Computed values

When GaHf2Zn3 (#69) is calculated with DFT-r2SCAN, the N(E_F) with SOC is 0.38 per eV per atom.
We ran DFT-HSE06 on BCs2HO2 (#36) and found that its calculated smallest direct gap is 5.26 eV and its calculated E_gap with SO coupling is 5.17 eV.
We ran r²SCAN+rVV10 on Tl5AsSe4Br2 (Amm2) and found that its average net Bader charge per Tl atom is 0.59 e, its average net Bader charge per As atom is 0.65 e, its average net Bader charge per Se atom is -0.58 e and its average net Bader charge per Br atom is -0.66 e.
When O8SiSn6 (#216) (at 2.5 gigapascals) is calculated with HISS, the cell volume per atom is 17.5 Å^3/atom. Measurements on O8SiSn6 (P63mc) at ambient pressure find a volume of 18.77 Å³/atom (diffraction).
When valence-band holes in laurionite-type lead iodide hydroxide is calculated with r²SCAN with spin–orbit coupling, the peak thermoelectric power factor per relaxation time at room temperature is 7.7 ×10¹⁰ W/(m K² s), the peak thermoelectric power factor per relaxation time at 600 K is 20 ×10¹⁰ W/(m K² s) and the peak thermoelectric power factor per relaxation time at 900 K is 29 ×10¹⁰ W/(m K² s).
We ran r²SCAN+rVV10 on Cl2PtS2 (#12) and found that its shear elastic modulus is 24.7 GPa, its tensile modulus is 61.5 GPa, its Poisson's ratio σ is 0.24, its volumetric mass density is 5.29 g/cm3, its B is 29.2 GPa and its universal elastic anisotropy (A_U) is 5.1.
When AlNOZn (#33) is calculated with r²SCANh, the formation energy from the elements is -1.70 eV/atom.
We ran r²SCAN+rVV10 on CuAlS2(101) with an Au(111) overlayer (remark: this method failed a lab check: work of separation) and found that its work of separation is 1.05 J m⁻².